DFT results

Task: estimate the r2SCAN+U ΔSCF, scaled to measurement result for hexagonal monocalcium aluminate.
Answer: est. first 4f-to-5d transition energy of Ce(III) in absorption 3.69 eV

Task: estimate the PBEsol ΔSCF, scaled to measurement result for monoclinic Li₈Sr₃Ca₃Si₄N₁₂ (P2, #3).
Answer: est. first 4f-to-5d transition energy of Ce(III) in absorption 2.37 eV

Q: What does PBEsol ΔSCF, scaled to measurement give for rhombohedral Gd₃O(CO₃)₃(OH) (R3, #146)?
A: The est. first 4f-to-5d transition energy of Ce(III) in absorption is 3.93 eV.

Task: estimate the r2SCAN+U ΔSCF, scaled to measurement result for rhombohedral strontium orthoborate (Sr₃(BO₃)₂) (R3̄c, #167).
Answer: est. first 4f-to-5d transition energy of Ce(III) in absorption 3.48 eV

Q: What does r2SCAN+U ΔSCF, scaled to measurement give for C-type lutetia?
A: The est. first 4f-to-5d transition energy of Ce(III) in absorption is 2.43 eV.

Q: What does r2SCAN+U ΔSCF, scaled to measurement give for rhombohedral gadolinium(III) iodide (GdI₃) (R3̄, #148)?
A: The est. first 4f-to-5d transition energy of Ce(III) in absorption is 2.98 eV.